Simulation summary

| crystal | symmetry | case | expt. | theory | remark | mean atomic volume [Å3/atom] |
|---|---|---|---|---|---|---|
| CuGaBr4 | #82 | - | - | PET-MAD-S 1.6 (machine-learned potential) | - | 29.8 |
| Y3Ag4MnS8 | #12 | - | - | r2SCAN | - | 20.9 |
| Hf2ZnGe2 | C2/m | - | - | r2SCAN | - | 17.3 |
| CrWTiHf2N5 | #44 | - | - | r2SCAN | doubtful | 10.4 |
| Cd3SeS2 | #139 | - | - | r2SCAN+rVV10 | - | 20.9 |
| Sn2RuSe6 | #11 | - | - | r2SCAN | - | 25.6 |
| Cs3Li3P2 | #166 | - | - | LDA | - | 29.1 |
| JBW zeolite silicon(IV) oxide | - | - | SiO2 (P3221): volume 12.58 Å³/atom (298 K, diffraction) | r2SCAN | - | 17.6 |
| Zr5Ru4In | #123 | - | - | PBEsol | - | 17.8 |
| TiV2Ga3 | Cmmm | - | - | PBEsol | - | 14.0 |
| antifluorite Li2S | Fm-3m | - | volume 15.62 Å³/atom (diffraction) | LAK | - | 15.4 |
| Ag4AuBr5 | R3m | - | - | r2SCAN+rVV10 | - | 29.0 |
| V3CAs | Cmcm | - | volume 12.21 Å³/atom (diffraction) | r2SCAN | - | 12.0 |
| CsAgCdO2 | C2/m | - | - | r2SCAN | - | 21.4 |
| Ba2RhPt3Ge4 | #115 | - | - | r2SCAN | - | 20.7 |
| La3AsSe6 | Cmc21 | - | - | r2SCAN+rVV10 | - | 30.2 |
| Rb6SeI2Br2 | #12 | - | - | r2SCAN+rVV10 | - | 48.9 |
| HI3 | #11 | - | - | LDA | - | 32.0 |
| SrAuAs | #187 | - | - | BEEF-vdW | - | 26.1 |
| TaW2S4 | #12 | - | - | r2SCAN | - | 16.5 |
| La2Ir3PdGa4 | P-4m2 | - | - | r2SCAN | - | 19.0 |
| PuBO3 | P21/m | - | - | r2SCAN+U | - | 12.2 |
| Sr3Cu2O4Cl2 | I4/mmm | - | - | r2SCAN | - | 16.0 |
| Y3CuAu3 | Imm2 | - | - | r2SCAN | - | 22.4 |
| Al2GeSe | #122 | - | - | r2SCAN+rVV10 | - | 23.5 |
| Gd3AgSnS7 | P63 | - | - | r2SCAN | - | 22.1 |
| SrCdB2O5 | #15 | - | volume 11.88 Å³/atom (296 K, diffraction) | r2SCAN | - | 11.9 |
| orthorhombic silicon(IV) selenide | #72 | - | volume 28.28 Å³/atom (diffraction) | r2SCAN+rVV10 | - | 28.0 |
| Mg3N2 (trimagnesium dinitride) | #164 | biaxial ε∥ = -1.5%, (11-20) plane | - | PBEsol | - | 11.3 |
| Cd4Zn2Se2Te3S | #1 | biaxial ε∥ = -1%, (100) plane | - | Stillinger-Weber (force field) | - | 27.9 |
| AuCuCoSn | #156 | at a pressure of 15 GPa | - | PET-OMat-S (machine-learned potential) | - | 15.6 |
| MgZr3Zn2 | P4/mmm | - | - | r2SCAN | - | 19.5 |